## CaYLi2Pb2 (P-3m1)
PET-OMat-S (machine-learned potential) results
wavenumber of the lowest-lying optical phonon at the Brillouin zone centre (negative if imaginary): 65.76 1/cm

## massicot (PbO), neutral vacant Pb site, Pb-rich
r²SCAN+rVV10 results
formation enthalpy: 4.72 eV

## Y2CN2O2 (P-3m1)
HSE06 results
calculated band gap: 5.22 eV

## TiCu5As (P4/mmm)
PET-OMat-S (machine-learned potential) results
volume: 14.3 Å³ per atom

## gamma-SrRh2As2
r²SCAN results
4d orbital population per Rh atom (occupied states): 8.2
Rh 4d-band center vs. E_F (occupied states): -3.38 eV
4s orbital population per As atom (occupied states): 1.7
As 4s-band center vs. E_F (occupied states): -12.08 eV
4p orbital population per As atom (occupied states): 3.8
As 4p-band center vs. E_F (occupied states): -4.38 eV

## C18H20CuN2O4 (P-1)
r²SCAN+rVV10 results
d_NN(H–O): 0.99 Å
d_NN(H–C): 1.08 Å
d_NN(N–C): 1.30 Å
d_NN(C–O): 1.31 Å
first-neighbor distance r(C–C): 1.38 Å
d_NN(Cu–O): 1.89 Å

## CuGa2AsSe2 (Cmc2_1)
vdW-DF results
remark: doubtful: the gap is so narrow that the bands may be inverted
directional harmonic mean hole mass ⟨1/m_h*⟩⁻¹: 1.551 m₀

## Cu2Te3 (C2/m)
r²SCAN+rVV10 results
ρ: 7.39 g/cc

## Ca2PF (Pmmn), at 600 K
r²SCAN results
ω at 50% κ_ph accumulation: 94 1/cm
ω at 90% κ_ph accumulation: 219 1/cm

## Cs3Bi2I6Cl3 (P-3m1)
rev-vdW-DF2 results
lattice parameter a: 8.244 Å
c-axis lattice parameter: 9.973 Å
measured: a = 8.244, c = 10.034 Å (trigonal layered <111> halide perovskite, 300 K, synchrotron powder XRD refinement)

## MgNiSn4 (I4/mcm)
r²SCAN results
Fermi-level density of states g(E_F) in the presence of SOC: 0.36 per eV per atom

## MgTa2O6 (C2/m)
r²SCAN results
ρ: 7.190 g/cc
mean distance to the closest neighbouring atom: 1.885 Å
lattice parameter a: 9.848 Å
length of lattice vector b: 3.760 Å
c-axis lattice parameter: 6.662 Å
β angle of the conventional unit cell: 115.5 deg